Computed values

Q: What does r2SCAN with HSE06 band edges give for O vacancy in RbLaW2O8 (C2/m) (site 4i at 0.49 0 0.65)?
A: The number of unpaired electrons (q = +2) is 0.00, the number of unpaired electrons (q = +1) is 1, the number of unpaired electrons (q = 0) is 0.00, the number of unpaired electrons (q = -1) is 1 and the number of unpaired electrons (q = -2) is 0.00.

Task: estimate the r2SCAN + spin-orbit coupling result for orthorhombic SrLuCuS3 (Cmcm, orthorhombic).
Answer: Seebeck coefficient along a at zero doping and T = 900 K -437 μV K⁻¹, Seebeck coefficient along b at zero doping and T = 900 K -594 μV K⁻¹ and thermopower S (undoped, c direction, 900 K) -108 μV K⁻¹

Q: What does HSE06 give for monoclinic AgCdInSe3 (Cm, monoclinic)?
A: The theoretical E_gap is 0.75 eV.

Experimentally, KPO2F2 (Pnma) has a highest zone-centre phonon of 1340 cm⁻¹ (infrared spectrum).
Q: What does r2SCAN give for orthorhombic KPO2F2 (Pnma, orthorhombic)?
A: The minimum Grüneisen parameter of zone-center modes above 50 cm⁻¹ is -0.07, the −∂ln ω/∂ln V of the highest-frequency phonon at Γ is 0.08, the pressure coefficient dν/dP of the highest optical mode at Γ is 5.69 cm⁻¹ per GPa, the maximum zone-center phonon frequency without the nonanalytic correction is 1326 1/cm, the dω/dP of the highest-frequency Raman mode is 5.69 cm⁻¹ per GPa and the bulk modulus B under hydrostatic conditions is 18 GPa.